DFT results

Formula, Space group, Case, Functional, Result, measured
α′-Ag3In, Pm-3m, -, DFT (r2SCAN), lowest q = 0 optical phonon frequency ν_opt (minus sign if imaginary) 89.57 1/cm, -
α-LiAlO2, R-3m, -4.5% uniaxial strain along [0001], PET-OMat-S (machine-learned potential), "lowest q = 0 optical phonon frequency ν_opt (minus sign if imaginary) 294.4 1/cm; orientation-averaged phonon thermal conductivity at 300 K 24.98 W m⁻¹ K⁻¹; 300 K lattice thermal conductivity (LTC) transverse to the c axis 30.73 W m⁻¹ K⁻¹; κ_L,c(300 K) 13.48 W m⁻¹ K⁻¹; isotropic average of the lattice thermal conductivity tensor at 300 K in the absence of isotopic disorder 26.09 W m⁻¹ K⁻¹", "unstrained LiAlO2 (P41212): thermal conductivity = 13.5 W/(m K) (300 K, experimental value quoted from Ortiz et al.)"
CaSrSn2O6, I-42m, -, rigid-ion Morse (force field), lowest q = 0 optical phonon frequency ν_opt (minus sign if imaginary) -96.66 1/cm, -
rhombohedral KYO2, "R-3m, No. 166", -, DFT (PBEsol), "lowest q = 0 optical phonon frequency ν_opt (minus sign if imaginary) 106.8 1/cm; orientation-averaged phonon thermal conductivity at 300 K 8.290 W m⁻¹ K⁻¹; 300 K lattice thermal conductivity (LTC) transverse to the c axis 10.33 W m⁻¹ K⁻¹; κ_L,c(300 K) 4.213 W m⁻¹ K⁻¹; isotropic average of the lattice thermal conductivity tensor at 300 K in the absence of isotopic disorder 8.352 W m⁻¹ K⁻¹", -